First-principles data

## Y2Co15Al2 (R-3m)
r2SCAN results
Y 4d PDOS per atom integrated over occupied states: 2.3
occupied Y 4d band centre relative to E$_{F}$: -2.64 eV
Co 3d PDOS per atom integrated over occupied states: 7.8
occupied Co 3d band centre relative to E$_{F}$: -2.68 eV
Al 3p PDOS per atom integrated over occupied states: 2.6
occupied Al 3p band centre relative to E$_{F}$: -4.37 eV

## Ni2AuAl (P4/mmm)
r2SCAN results
polarization-averaged intraband plasma energy: 2.816 eV
ħω_p,ab: 2.566 eV
ω$_{p}$ ∥ c: 3.261 eV
direction-averaged ρλ: 28.08 10⁻¹⁶ Ω m²
ρλ perpendicular to the c-axis: 30.86 10⁻¹⁶ Ω m²
bulk resistivity × MFP, c direction: 23.80 10⁻¹⁶ Ω m²

## Sr$_{3}$(BO$_{3}$)As (P6$_{3}$/mmc, #194), T/K = 600
r2SCAN results
a-axis lattice thermal conductivity: 1.6 W/(m·K)
LTC along the b-axis: 1.6 W/(m·K)
κ$_{ph}$ ∥ c: 1.3 W/(m·K)

## Ta$_{2}$PdS$_{5}$ (Cmcm, #63)
HSE06 results
calculated electronic band gap: 0.52 eV

## MgTe (Pm$\bar{3}$n, #223)
r2SCAN+rVV10 results
density: 3.05 g/cm^3
crystal binding energy relative to isolated atoms: 3.04 eV atom⁻¹
experiment: MgTe (phase not stated): cohesive energy 2.86 eV per atom (heats of formation); MgTe (wurtzite, P63mc): density 3.85 g/cm³

## Ta$_{4}$AlC$_{2}$As (P$\bar{6}$m2, #187)
r2SCAN results
Ta 5d projected DOS at the Fermi level (states/eV per Ta atom): 0.50
Al 3p projected DOS at the Fermi level (states/eV per Al atom): 0.14
C 2p projected DOS at the Fermi level (states/eV per C atom): 0.077
As 4s projected DOS at the Fermi level (states/eV per As atom): 0.034
As 4p projected DOS at the Fermi level (states/eV per As atom): 0.11

## C$_{4}$H$_{18}$B$_{12}$ (C2/c, #15)
r2SCAN+rVV10 results
mean Bader charge on carbon atoms: -0.93 e
mean Bader charge on hydrogen atoms: -0.38 e
mean Bader charge on boron atoms: 0.88 e

## Cs$_{4}$AuHCl$_{2}$ (P2/m, #10)
r2SCAN+rVV10 results
hole mass along the b-axis: 6.8 m_0
hole effective mass along a direction 3° from [10$\bar{1}$]: 26 m_0

## Co$_{2}$Al$_{9}$ (P2$_{1}$/c, #14)
r2SCAN, harmonic results
highest phonon frequency calculated with r2SCAN: 456 cm⁻¹
r2SCAN frequency of the softest cell-doubling mode (imaginary shown as negative): 78 cm⁻¹
first phonon band gap edge ratio from r2SCAN (upper/lower, 1 when there is no gap): 1.05
C$_{V}$ per unit volume at 298 K (r²SCAN, harmonic): 2.466 MJ/(m³·K)

## AgTi$_{2}$Te$_{4}$ (P2/m, #10)
HSE06 results
calculated electronic band gap: 0.00 eV

## Zr$_{6}$Sb$_{2}$As (Amm2, #38)
r2SCAN results
reflectivity at 450 nm: 40 %
reflectivity at 550 nm: 56 %
reflectivity at 633 nm: 62 %
reflectivity at 650 nm: 61 %

## zircon-type YAsO$_{4}$ (I4$_{1}$/amd, #141), yttrium on the arsenic site, optimal growth conditions for forming the defect
r2SCAN with HSE06 band edges results
ΔE$_{f}$(q = +4) with the Fermi energy at the VBM: 0.83 eV
ΔE$_{f}$(q = +3) with the Fermi energy at the VBM: 0.95 eV
ΔE$_{f}$(q = +2) with the Fermi energy at the VBM: 1.93 eV
ΔE$_{f}$(q = +1) with the Fermi energy at the VBM: 2.96 eV
ΔE$_{f}$(q = -1) with the Fermi energy at the VBM: 7.50 eV
ΔE$_{f}$(q = -2) with the Fermi energy at the VBM: 10.28 eV

## LiSn$_{2}$Br$_{6}$ (Pnnm, #58)
r2SCAN+rVV10 results
density of states at the Fermi level: 0.32 per eV per atom

## Au8Cd3 (C2/m), on the lattice of Au8Ag3
PET-OMat-S (machine-learned potential) results
bulk modulus B$_{0}$: 138 GPa

## C$_{12}$H$_{21}$ClN$_{2}$O (P$\bar{1}$, #2)
HSE06 results
calculated electronic band gap: 5.06 eV

## BaPt$_{4}$Sb$_{6}$ (C2/c, #15)
r2SCAN+rVV10 results
Ba 5p PDOS per atom integrated over occupied states: 6.0
occupied Ba 5p band centre relative to the VBM: -13.80 eV
Pt 5d PDOS per atom integrated over occupied states: 9.1
occupied Pt 5d band centre relative to the VBM: -3.62 eV
Sb 5s PDOS per atom integrated over occupied states: 1.7
occupied Sb 5s band centre relative to the VBM: -9.68 eV

## HfZrSbP (P6$_{3}$mc, #186)
r2SCAN results
mean Bader charge on hafnium atoms: 1.64 e
mean Bader charge on zirconium atoms: 1.57 e
mean Bader charge on antimony atoms: -1.28 e
mean Bader charge on phosphorus atoms: -1.93 e

## dhcp Al (P6$_{3}$/mmc, #194), biaxial ε$_{∥}$ = +1.5%, (0001) plane
PET-MAD-S 1.6 (machine-learned potential) results
remark: without LO-TO splitting
highest optical phonon frequency at Γ: 342 cm⁻¹

## Cd$_{4}$ZnO$_{5}$ (R3m, #160)
r2SCAN+rVV10 results
bulk modulus B$_{0}$: 114 GPa

## HfS$_{2}$ (R$\bar{3}$m, #166), iron-for-hafnium substitution
r2SCAN+rVV10 with HSE06 band edges results
zero-phonon line for electron capture in charge state +1: 1.43 eV
lattice relaxation energy for electron capture by the +1 charge state: 0.30 eV
mean energy of the phonons coupled to electron capture by a center of charge +1: 27 meV
lower limit on the Huang–Rhys factor for electron capture by a center of charge +1: 10.9
classical barrier for nonradiative electron capture in the +1 charge state: 1.07 eV
E$_{em}$ (radiative e⁻ capture, initial charge +1): 1.13 eV

## SrIn$_{3}$ (Pm$\bar{3}$m, #221)
r2SCAN results
ΔH$_{f}$: -0.38 eV atom⁻¹

## Nb$_{4}$VW$_{5}$ (P4/mmm, #123)
r2SCAN results
Fermi-level DOS including spin-orbit effects: 0.66 per eV per atom
E$_{coh}$ (SOC): 6.81 eV atom⁻¹

## Ag(111)/TiAl-terminated Ti$_{3}$AlN(001) (antiperovskite structure) interface
r2SCAN+rVV10 results
reversible work per unit area to separate the interface into two free surfaces: 2.50 J m⁻²
adhesion work (no more than twice the surface energy of the metal): 2.48 J m⁻²
Young contact angle θ$_{Y}$: 0 deg
interfacial separation: 2.34 Å

## 4H-ZnS, -1.2% strain applied along the [11$\bar{2}$0] axis
PET-OMat-S (machine-learned potential) results
V/N: 20.1 A^3/atom
experiment: unstrained ZnS (4-layer polytype, P63mc): volume 19.81 Å³/atom (diffraction)

## Ti$_{3}$Pd$_{2}$Zn (Pmmm, #47)
r2SCAN results
(ρλ)_max (worst transport axis): 12.6 ×10⁻¹⁶ Ω m²

## TlBaNpCl$_{6}$ (P$\bar{3}$1c, #163)
r2SCAN+U results
ΔH$_{f}$: -2.25 eV atom⁻¹

## Y$_{2}$CoRh (P4/mmm, #123)
r2SCAN with spin–orbit coupling results
orbital magnetic moment of cobalt with spins along c: 0.054 μ_B
Co orbital magnetic moment (spin quantization axis along a): 0.052 μ_B

## 6H-A phase of Ba$_{3}$NiSb$_{2}$O$_{9}$
r2SCAN+U results
Ba phonon band center: 99 cm⁻¹
Ni phonon band center: 201 cm⁻¹
Sb phonon band center: 243 cm⁻¹
O phonon band center: 393 cm⁻¹

## HfNiAgAl (F$\bar{4}$3m, #216)
SevenNet-0 (machine-learned potential) results
ΔH$_{f}$: -0.21 eV atom⁻¹

## LaNi$_{9}$Si$_{3}$ (C2/m, #12)
r2SCAN results
nearest-neighbour Ni–Si distance: 2.30 Å
nearest-neighbour La–Ni distance: 2.86 Å

## CuAu-ordered GaAlAs$_{2}$ (P$\bar{4}$m2, #115)
HSE06 results
calculated min. direct gap: 1.88 eV
density: 4.46 g/cm^3
E$_{hull}$ (compound itself excluded from the hull): 4 meV per atom

## TaWB$_{2}$ (Pmc2$_{1}$, #26), spin-orbit: if heavy
Eliashberg theory (on r2SCAN's linear response, with PBEsol's spin-orbit correction) results
superconducting critical temperature T$_{c}$ (isotropic Migdal–Eliashberg, r2SCAN, with any spin–orbit coupling correction): 6.2 K
r2SCAN superconducting critical temperature from the anisotropic Eliashberg equations with any spin–orbit coupling (SOC) correction applied: 6.4 K
λ$_{ep}$: 0.70
logarithmically averaged phonon energy ħω_log: 23.1 meV
γ (r2SCAN, with SOC correction if any): 5.96 mJ/(mol K²)
clean-limit λ$_{L}$ (r2SCAN, SOC-corrected where applicable): 47 nm